DFT results

ZnPdIrMg [F-43m] by DFT-r2SCAN -> absorption of a small sphere in water (400 to 700 nm) 20 μm²/μm³, absorption of a small sphere in water (700 to 1350 nm) 5.1 μm²/μm³
HfWSi2C4 [P3m1] by DFT-HSE06 -> lowest optical phonon at the zone centre (negative if imaginary) 55.05 cm⁻¹
SnCd3SeTe3 [R3m], on the lattice of Mg3SnSeTe3 by DFT-PBEsol -> density of states within about 0.2 eV of the Fermi level 0.189 states/eV per atom
SrRbCO3F [P-6m2] by DFT-PBEsol -> formation energy -2.5 eV per atom
IrRb2O2F4 [C2/m], (110) surface plane, 5.2 Å film by DFT (LDA) (remark: doubtful: it includes the strain energy of another functional's geometry) -> surface energy 0.4 J/m²
U3CuCs2O12 [R-3m] by DFT-r2SCAN -> nearest neighbours (Cu–O) 1.94 Å, nearest neighbours (U–O) 1.94 Å, nearest neighbours (Cs–O) 3.30 Å
GaPd4Sc5 [P4/mmm] by DFT-r2SCAN -> interband ε2 (0.5 eV) 75, interband ε2 (0.75 eV) 31, interband ε2 (1 eV) 25, interband ε2 (1.25 eV) 14, interband ε2 (1.5 eV) 12, interband ε2 (2 eV) 8.3
Ir8ScLa3 [R3m] by DFT-r2SCAN -> width of hyperbolic range 0.00 eV, mean interband ε2 from 800 to 2500 nm 64
AlSb(110) [F-43m]/Gd2Sn2O7(110) [Fd-3m] by r²SCAN+rVV10 -> work of separation 0.81 J/m², shortest distance across 1.78 Å, interface dipole 0.91 eV
GaInZn8Ti10 [I4/mmm] by DFT-r2SCAN -> density of states within about 0.4 eV of the Fermi level 0.923 states/eV per atom
Pd21Ge8 [I41/a] by DFT-r2SCAN -> nearest neighbours (Pd–Ge) 2.51 Å
Pt5Pd5Ca2 [Pmmm] by DFT-r2SCAN -> interband ε2 (0.5 eV) 86, interband ε2 (0.75 eV) 37, interband ε2 (1 eV) 48, interband ε2 (1.25 eV) 36, interband ε2 (1.5 eV) 32, interband ε2 (2 eV) 20
BaCoSe2O8 [R-3] by r²SCAN+U -> shear modulus 31.2 GPa, Young's modulus 78.5 GPa, Poisson ratio 0.26, density 4.85 g/cm³, hydrostatic bulk modulus 51.9 GPa, universal anisotropy index 0.99
Hg2AgBS4 [Pmn21], H_i, in the growth that favours it most by r²SCAN with HSE06 band edges -> formation energy with Fermi level at valence band top (charge +1) -0.07 eV, formation energy with Fermi level at valence band top (charge -1) 2.95 eV
SrBeF4 [P21/c], ion: Mn2+, site: Sr by a hybrid's calculation of manganese's light (HSE06 ΔSCF on r²SCAN+U's structure, scaled to measurement) -> energy of Mn²⁺'s emission 2.44 eV
PdLi22Te12 [P-4m2], double counting: fixed, bands: r2scan, kelvin: 600 by r²SCAN+DMFT at 600 K with a fixed double counting -> magnetic ions' share of the states at the poorer edge of the gap by DMFT, taken as 0 if there is no gap or a wide band sets it 0.00 %
Ta3S2 [Aem2] by HSE06 + SOC -> undoped carriers of each sign (300 K) 2.6e+19 per cm³, undoped carriers of each sign (600 K) 7.7e+19 per cm³, undoped carriers of each sign (900 K) 1.4e+20 per cm³
NiLuGe2 [Cmcm] by DFT-r2SCAN -> reflectance (450 nm) 47 %, reflectance (550 nm) 49 %, reflectance (633 nm) 48 %, reflectance (650 nm) 48 %
Ru19Tb5P12 [P-62m] by DFT-r2SCAN -> mean Bader basin volume (Tb) 15.2 Å³, mean Bader basin volume (Ru) 15.4 Å³, mean Bader basin volume (P) 13.7 Å³
Pt2PdRh [P4/mmm] by DFT-r2SCAN -> site moments (Rh) 0.81 μB, site moments (Pd) 0.49 μB, site moments (Pt) 0.35 μB
Bi2Se2S [R3m], N_S, in the growth that favours it most by r²SCAN+rVV10 with HSE06 band edges -> formation energy with Fermi level in mid gap 2.93 eV
PaSc2CsS4 [P-6m2] by DFT-r2SCAN -> density 5.35 g/cm³, cohesive energy 5.28 eV/atom, states at Fermi level 0.493 per eV per atom
RhSn4S8 [R-3m] by DFT-r2SCAN -> band centre from the Fermi level (filled shells, S 3p) -3.95 eV
Pt3AgCa2 [R-3m] by DFT-PBEsol -> lowest optical phonon at the zone centre (negative if imaginary) 61.86 cm⁻¹